First-principles data

With r²SCAN, we obtain for Ag5In4 (P-1) a maximum ρλ over the transport axes of 13.9 ×10⁻¹⁶ Ω m².
Calculations on YZrNi₂ (Amm2) with r²SCAN yield a hyperbolic bandwidth of 0.00 eV and an average interband ε₂ between 800 and 2500 nm of 36.
With r²SCAN, we obtain for VFe₄Al₃ (P4/mmm) a magnetic moment per atom of 0.00 μB per atom.
Experiment gives P (Cmce) a volume of 19.03 Å³/atom (293 K, diffraction). Calculations on P (Cmc2₁) with HSEsol yield a volume per atom of 22.2 A^3/atom.
With r²SCAN+rVV10, we obtain for K₂AgTaTe₄ (Fddd) a ΔEf of -0.71 eV/atom.
Calculations on half-Heusler NdPdBi with r²SCAN+rVV10 yield a modulus of rigidity of 41.4 GPa, a modulus of elasticity in tension of 107 GPa, a Poisson ratio (ν) of 0.29, a density of 9.77 g/cc, a K of 85.5 GPa and a universal anisotropy of 0.03.
With r²SCAN with HSE06 band edges, we obtain for CoSi₂ on top of Si(111), with N segregation (remark: this method failed its lab check) an n-type barrier height of 0.54 eV and a p-type barrier height of 0.58 eV.
Calculations on Ba₂Pt₄AgZn₃ (P4̄m2) with r²SCAN yield a calculated band gap of 0.00 eV.
Calculations on NbMo (001) (Fd3̄m) (12.8 Å thick) with optPBE-vdW (remark: doubtful: it includes the strain energy of another functional's geometry) yield a surface energy γ of 3.13 J/m2.
Calculations on YScGe₂O₇ (C2) (-2.4% (001) biaxial strain) with r²SCAN+D3(BJ)-ATM yield a volume per atom of 12.7 A^3/atom.
With r²SCAN, we obtain for the (0001) surface of ZrNb3Sn2C2 (P3m1) (ending in Sn over Nb, C, Nb, Sn and Nb) a work function Φ of 5.01 eV.
With r²SCAN, we obtain for Ti₅VGa₆ (Immm) a ΔEf of -0.49 eV/atom.
Calculations on AgMn(SeO₄)₂ (C2/m) with r²SCAN yield an electric field gradient Vzz at Se of -5.92 ×10²¹ V/m² and an electric field gradient asymmetry η at the selenium nucleus of 0.99.
With r²SCAN, we obtain for Mn₃FeAl₄ (110) (P4/mmm) a work function Φ of 4.52 eV.
Calculations on K3Mn2PaSe6 (C2/m) with r²SCAN+rVV10 yield a distance to the convex hull of 10 meV atom⁻¹, an E_coh of 4.10 eV/atom, a density of 4.87 g/cc and an E_form (SOC) of -1.380 eV/atom.
With r²SCAN, we obtain for Y2Rh4Ga3Ge (P-4m2) a volume per atom of 17.7 A^3/atom.
Calculations on LiFeSi2O6 (P21/c) with r²SCAN+U yield a one-dimensional r.m.s. amplitude of vibration of lithium atoms at 298 K of 0.122 Å, a one-dimensional r.m.s. amplitude of vibration of iron atoms at 298 K of 0.067 Å, a one-dimensional r.m.s. amplitude of vibration of silicon atoms at 298 K of 0.064 Å and a one-dimensional r.m.s. amplitude of vibration of oxygen atoms at 298 K of 0.084 Å.
With r²SCAN with HSE06 band edges, we obtain for W vacancy in ZnWN2 (P63/mmc) (in equilibrium with the phases into which the crystal would decompose) a formation energy E_f of the defect with charge -4 for a Fermi level at the top of the valence band of 5.62 eV.
With HSE06, we obtain for Ba₄P₂O (010) (Cmce) (outermost layer Ba, subsurface P, from the bulk band edges) a surface IP of 3.36 eV.
With r²SCAN+U, we obtain for TlNiInF₆ (P312) a Nv at 300 K of 5.6e+19 cm⁻³, a VB1–VB2 splitting in the spin channel of the VBM of 0.88 eV and a splitting between the highest spin-up and highest spin-down valence states of 0.17 eV.
In the lab, bulk Ga2O3 (α (corundum), R-3c) shows a smallest direct gap of 5.3 eV. Calculations on the (11-20) surface of alpha-Ga2O3 (R-3c) (5.0 Å film) with HSE06 yield a calculated minimum vertical band gap of 3.273 eV.
With HSE06, on the structure from r²SCAN+U, we obtain for double perovskite Ba₂NiMoO₆ a high-frequency dielectric constant ε∞ of 4.87.
Calculations on Ba₂MgPt₄Ge₃ (P4̄m2) with r²SCAN yield an ε″ (interband, 3 eV) of 9.0 and an ε″ (interband, 5 eV) of 6.5.
Calculations on TlCu₃Te₃ (R3̄) with r²SCAN+rVV10 yield a CIE L* of 53, a CIELAB red-green coordinate a* of 8, a b* coordinate in CIELAB colour space of -13 and a metric chroma C*ab of 16.